Calculated properties

CaCl₂·6H₂O in P321, no. 150, n-type carriers
functional: r2SCAN + spin-orbit coupling
Seebeck coefficient at 600 K (doping 1e+18 per cm³): -485 μV/K
Seebeck coefficient at 600 K (doping 1e+19 per cm³): -290 μV/K
Seebeck coefficient at 600 K (doping 1e+20 per cm³): -118 μV/K

InGa7As8 in F-43m, holes
functional: r2SCAN + spin-orbit coupling
remark: The undoped crystal's own electrons and holes change the coefficient by 10 μV/K or more up to 10¹⁸ per cm³ at 900 K, and the second set's often at heavier doping and lower temperature too. Those values hang on the gap, and on giving electrons and holes the same relaxation time. r2SCAN usually makes a gap too narrow. HSE06 gives these bands a gap of 1.00 eV
highest power factor over relaxation time (300 K): 8.6 ×10¹⁰ W/(m K² s)
highest power factor over relaxation time (600 K): 30 ×10¹⁰ W/(m K² s)
highest power factor over relaxation time (900 K): 54 ×10¹⁰ W/(m K² s)

AlSbO₃ in P2₁2₁2₁, no. 19, 121Sb Mössbauer spectrum
functional: r2SCAN+rVV10
isomer shift against InSb (Sb): -3.16 mm/s
quadrupole coupling (Sb): 19.03 mm/s
field gradient Vzz (Sb): -43.4 ×10²¹ V/m²
field gradient's asymmetry (Sb): 0.56

Sc₂Hf₃NbN₆ in C2/m, no. 12, S_N defect (site 1 of 2), 1 out of 18
functional: r2SCAN
density of states within about 0.4 eV of the Fermi level: 0.240 states/eV per atom

C₄H₈BF₄LiO in P2₁/c, no. 14
functional: r2SCAN+rVV10
volume: 8.9 Å³/atom
experiment: volume = 9.82 Å³/atom (110 K, diffraction)

Cr₂Ge in P4/nmm, no. 129
functional: r2SCAN
largest atomic moment: 3.17 μB
magnetisation: 0.00 T
size of the spin polarisation at Fermi level: 0.00 %

Li4Sr3Ge2N6 in C2/m, electrons
functional: r2SCAN + spin-orbit coupling
Seebeck coefficient at 300 K (doping 1e+18 per cm³): -375 μV/K
Seebeck coefficient at 300 K (doping 1e+19 per cm³): -196 μV/K
Seebeck coefficient at 300 K (doping 1e+20 per cm³): -114 μV/K
Seebeck coefficient at 300 K (doping 1e+21 per cm³): -40 μV/K

grossular (Ca₃Al₂Si₃O₁₂)
functional: r2SCAN+U, at the ground state's structure
estimated depth of Ce³⁺'s 5d level below the conduction band: 1.63 eV

Mg₃ZnO₄ in Cmmm, no. 65
functional: r2SCAN
rms displacement at 298 K (Mg, a): 0.065 Å
rms displacement at 298 K (Mg, b): 0.065 Å
rms displacement at 298 K (Mg, c): 0.064 Å
rms displacement at 298 K (Zn, a): 0.068 Å
rms displacement at 298 K (Zn, b): 0.068 Å
rms displacement at 298 K (Zn, c): 0.069 Å

HfCuZn in Immm, no. 71
functional: EV93
density of states within about 0.2 eV of the Fermi level: 0.742 states/eV per atom

Co8In in I4/mmm, (001) surface, 5.3 Å film
functional: r2SCAN
calculated band gap: 0.00 eV

RuIn3 in P42/mnm
functional: r2SCAN + spin-orbit coupling
remark: The undoped crystal's own electrons and holes change the coefficient by 10 μV/K or more up to 10¹⁹ per cm³ at 600 K and up to 10²⁰ at 900 K, and the second set's often at heavier doping and lower temperature too. Those values hang on the gap, and on giving electrons and holes the same relaxation time. HSE06 gives these bands a gap of 0.56 eV
undoped Seebeck coefficient with scattering by density of states (300 K): 478 μV/K
undoped Seebeck coefficient with scattering by density of states (600 K): 311 μV/K
undoped Seebeck coefficient with scattering by density of states (900 K): 213 μV/K

C₇H₉LiO₉S in P1̄, no. 2
functional: r2SCAN+rVV10
quadrupole coupling size (S): 2.04 MHz
highest NQR line (S): 1.03 MHz

Na₂NiO₂ in Cmc2₁, no. 36
functional: r2SCAN+U
gap slope with pressure: 18.3 meV/GPa
calculated gap slope with log volume: -1.46 eV
calculated least direct gap slope with log volume: -1.52 eV
hydrostatic bulk modulus: 79.4 GPa

IrF₃ in R3̄c, no. 167
functional: r2SCAN
electron mass (in the ab plane): 3.4 m_e
electron mass (along c): 4.0 m_e

urea (CH₄ON₂) in P4̄2₁m, no. 113
functional: r2SCAN+rVV10
energy above hull: 2 meV/atom
cohesive energy: 4.26 eV/atom
density: 1.43 g/cm³

RbTl2I3 in P-3m1, (10-10) surface
functional: r2SCAN
surface energy: 0.14 J/m2

Rb₂SeCl₄IBr in I4mm, no. 107
functional: HSE06
calculated band gap: 2.39 eV

C₁₀H₁₀ClNO₃ in P1̄, no. 2
functional: r2SCAN+rVV10
hole mass (at 5° from the normal to the ac plane): 5.5 m_e
hole mass (at 10° from a): 11 m_e
hole mass (at 10° from the normal to the ab plane): 20 m_e

LiNiPdO₄ in Imma, no. 74
functional: r2SCAN+U
hole mass (along c): 1.9 m_e
hole mass (along b): 1.9 m_e
hole mass (along a): 3.8 m_e

Ni₄CuN in C2/c, no. 15
functional: r2SCAN
interband ε2 (3 eV): 11
interband ε2 (5 eV): 6.2

Sc₃Pt₄Ga₄ in Immm, no. 71
functional: r2SCAN
states at Fermi level with spin-orbit coupling: 0.53 per eV per atom

Nb₂Te in P4/nmm, no. 129
functional: r2SCAN+rVV10
bulk modulus: 73 GPa

Na₂CePmS₄ in P2/m, no. 10
functional: r2SCAN
formation energy: -2.10 eV/atom